WC run on tetragonal SnZnCu2Se4 (space group P-42m, no. 111) finished: energy of formation = -0.29 eV/atom; vs experimental value: SnZnCu2Se4 (I-4): formation enthalpy = -392 kJ/mol (calorimetry of direct synthesis from the elements)
r2SCAN+U run on rhombohedral PuThO4 (space group R-3m, no. 166) finished: net moment = 0.67 μB/atom
DFT-r2SCAN run on tetragonal Bi2ZnSr (space group I4/mmm, no. 139) finished: volume = 30.0 Å³/atom
DFT-r2SCAN run on rhombohedral In2Sc2S (space group R-3m, no. 166) finished: energy of formation = -1.03 eV/atom
DD-r2SCANH with spin-orbit coupling run on tetragonal Sn2GaNaN4 (space group I-42m, no. 121) finished: calculated band gap = 1.79 eV
DFT-r2SCAN run on Li4SnIrO6 (space group C2) finished: energy above hull = 22 meV/atom, cohesive energy = 4.60 eV/atom, density = 6.25 g/cm³, formation energy with spin-orbit coupling = -1.796 eV/atom
rev-vdW-DF2 run on CdI2-type HfSe2, at 3 gigapascals finished: volume = 23.2 Å³/atom
DFT-r2SCAN run on tetragonal Sn2Pd2Sr (space group I4/mmm, no. 139) finished: mean Bader basin volume (Sr) = 20.2 Å³, mean Bader basin volume (Pd) = 23.8 Å³, mean Bader basin volume (Sn) = 25.8 Å³
r2SCAN+rVV10 run on Tl4HgCl4 (space group I4/m) finished: hole mass (in the ab plane) = 0.52 m_e, hole mass (along c) = 0.47 m_e
r2SCAN with the gap of HSE06, with independent particles run on orthorhombic Mo2WZrO8 (space group Cmc21, no. 36) finished: film's extinction coefficient k at 633 nm = 0.00, film's refractive index n at 633 nm = 3.10
DFT-r2SCAN run on tetragonal Pt2Co (space group I4/mmm, no. 139) finished: resistivity times mean free path along worst axis = 14.0 ×10⁻¹⁶ Ω m², spin polarisation of current = 35 %
DFT-r2SCAN run on orthorhombic FeAc2N3 (space group Immm, no. 71) finished: net moment = 0.00 μB/atom
DFT-r2SCAN run on monoclinic CdAg2GeO4 (space group P2/c, no. 13) finished: density = 7.21 g/cm³, energy above competing phases = 5 meV/atom, cohesive energy = 3.84 eV/atom
DFT-r2SCAN run on rock-salt ScS (space group Fm-3m), (110) surface, ending in ScS over ScS finished: tensile surface stress averaged over directions = 1.3 N/m
DFT-r2SCAN run on trigonal InZn2Pd2Ti (space group P-3m1, no. 164) finished: mean Bader basin volume (Ti) = 10.9 Å³, mean Bader basin volume (Pd) = 19.6 Å³, mean Bader basin volume (Zn) = 13.4 Å³, mean Bader basin volume (In) = 18.1 Å³
DFT-r2SCAN run on hexagonal PtBa (space group P63/mmc, no. 194) finished: nearest neighbours (Pt–Pt) = 2.73 Å, nearest neighbours (Ba–Pt) = 3.24 Å